Calculated properties

* PaOTeI (space group R3m): r2SCAN shifted to the HSE06 gap + spin-orbit coupling n$_{⊥c}$ (λ = 589 nm) 2.96, index of refraction for c-polarized light (589 nm) 3.36
* barium vanadium oxide Ba$_{2}$V$_{3}$O$_{9}$ (space group P2$_{1}$), (001) plane strained biaxially by +0.5%: HSE12 cell volume per atom 15.1 Å^3/atom; vs experiment: unstrained Ba2V3O9 (P21): volume 14.70 Å³/atom (diffraction)
* holmium manganese oxide HoMn$_{2}$O$_{5}$ (space group Pbam): r2SCAN+U average QTAIM atomic volume of Ho 12.5 Å^3, average QTAIM atomic volume of Mn 7.7 Å^3, average QTAIM atomic volume of O 11.7 Å^3
* Ca$_{2}$GeN (space group Cmcm): DFT-r2SCAN mean Bader charge on calcium atoms 1.38 e, mean Bader charge on germanium atoms -0.80 e, mean Bader charge on nitrogen atoms -1.96 e
* β-NaGaO$_{2}$, Na-on-Ga antisite defect, in the growth limit that most favours this defect: r2SCAN with HSE06 band edges E$_{form}$ at the VBM (q = -1) 4.88 eV, E$_{form}$ at the VBM (q = -2) 8.32 eV
* C$_{12}$H$_{12}$N$_{2}$O$_{2}$ (space group C2/c): r2SCAN+rVV10 shifted to the HSE06 gap refractive index at 589 nm for light polarized at 28° to a 1.72, index of refraction for b-polarized light (589 nm) 2.05, n at 589 nm along the indicatrix axis 44° from the crystallographic c axis 2.12
* zirconium carbide Zr$_{8}$C$_{5}$ (space group P4$_{3}$32): DFT-r2SCAN bulk modulus B$_{0}$ 152 GPa
* indium uranium bromide InUBr$_{6}$ (space group R$\bar{3}$): r2SCAN+U E(VB) − E(VB−1) in the spin channel of the valence-band maximum 0.05 eV
* ZrSnSe4 (space group Cmc21), sheet, 2 layers: DFT (LDA) hole effective mass (harmonic mean over directions) 0.460 mₑ
* SrFeZnP (space group P4/nmm): r2SCAN+rVV10 Fe 3d orbital occupancy per atom 6.9, Fe 3d-band center vs. E$_{F}$ (occupied states) -2.83 eV, Zn 3d orbital occupancy per atom 10, Zn 3d-band center vs. E$_{F}$ (occupied states) -7.39 eV, P 3p orbital occupancy per atom 4.3, P 3p-band center vs. E$_{F}$ (occupied states) -4.07 eV
* zircon-type HfSiO$_{4}$, P at the Si position: DFT-r2SCAN (remark: some electrons of P_Si(-3) may be the host's own; some electrons of P_Si(-5) may be the host's own; P_Si(-5) may not be converged) transition level ε(−3/−5) measured from the VBM 5.98 eV
* La-Cu-Al compound LaCu$_{2}$Al$_{3}$ (space group P6/mmm): rMS-RPBEl cell volume per atom 17.8 Å^3/atom
* sodium barium tantalum oxide NaBa$_{3}$TaO$_{6}$ (space group R$\bar{3}$c): DFT-r2SCAN bulk modulus B$_{0}$ 93 GPa
* Fd-3m Bi2Ir2O7(111) on P-3m1 La2O2S(0001): r2SCAN+rVV10 (remark: this method failed a lab check: work of separation) work per unit area to separate the interface into two free surfaces 1.05 J/m2
* Ta3B2P (space group P63/mmc): DFT-r2SCAN reflectivity (450 nm) 47 %, reflectivity (550 nm) 49 %, reflectivity (633 nm) 50 %, reflectivity (650 nm) 50 %
* BaSb2F12 (space group P-1): DFT-HSE06 calculated direct band gap 7.38 eV